Computed values

formula & symmetry & case & functional & remark & result & lab value \\
\hline
C4H14N3O12S2Tb & P-1 & - & r²SCAN+rVV10 & - & volume 10 Å³ per atom & volume 10.92 Å³/atom (100 K, diffraction) \\
Ca₃SbAs & Cmce & 121Sb Mössbauer spectroscopy & r²SCAN+rVV10 & - & isomer shift against InSb (Sb) 1.41 mm/s; quadrupole coupling (Sb) 2.97 mm/s; field gradient Vzz (Sb) -6.76 ×10²¹ V/m²; field gradient's asymmetry (Sb) 0.68 & - \\
PdAu₄In & C2/m & - & r2SCAN & - & shear modulus 23.1 GPa; Young's modulus 65.7 GPa; Poisson ratio 0.42; density 15.9 g/cm³; hydrostatic bulk modulus 141 GPa; universal anisotropy index 1.6 & - \\
Mg₃Cu₃As₄ & P4̄3m & - & PBEsol & - & formation energy -0.1 eV per atom & - \\
ThCo₂Sn₂ & P4/nmm & - & r2SCAN & - & plasma frequency 2.01 eV; rms Fermi velocity 2.37 ×10⁵ m/s; resistivity times mean free path 31.7 ×10⁻¹⁶ Ω m²; lowest plasma frequency 1.82 eV; highest plasma frequency 2.11 eV; resistivity times mean free path along best axis 30.5 ×10⁻¹⁶ Ω m² & - \\
KBa₂BiO₅ & Immm & - & PBEsol & - & shear modulus (Hill average) 25.81 GPa; Young's modulus (Hill average) 69.50 GPa; Poisson's ratio (Hill average) 0.346; longitudinal speed of sound in a polycrystal 4.278 km/s; transverse speed of sound in a polycrystal 2.075 km/s & - \\
Ti₈C₃P₂N₃ & P3̄m1 & - & r2SCAN & - & interband ε2 (3 eV) 11; interband ε2 (5 eV) 9.7 & - \\
Sc₂P₃N₇ & P4̄2₁m & T = 600 K & r2SCAN & - & cubic forces at classical thermal displacements percent of harmonic 16; four phonon percent of heat carrying phonons scattering 13; tunnelling percent of conductivity 22 & - \\
tetragonal CuGaS₂(110)/rhombohedral RbDyO₂(101̄4) interface & - & - & r²SCAN+rVV10 & - & work of separation 0.754 J/m²; shortest distance across 1.82 Å; interface dipole 2.18 eV & - \\
KGaS₂ & I4̄2d & - & LDA & - & formation energy -1.1 eV per atom & - \\
CdI2-type GeS₂ & - & - & SCAN & doubtful: it includes the strain energy of another functional's geometry & formation energy -0.3 eV per atom & GeS2 (phase not stated): formation enthalpy -125.4 kJ/mol, or -0.4332 eV/atom (298 K) \\
ZB GaAs & - & Si–Te complex (SiGa–TeAs) & HSE06 & shallow levels aren't counted & highest stable charge 2 e; lowest stable charge 0 e & - \\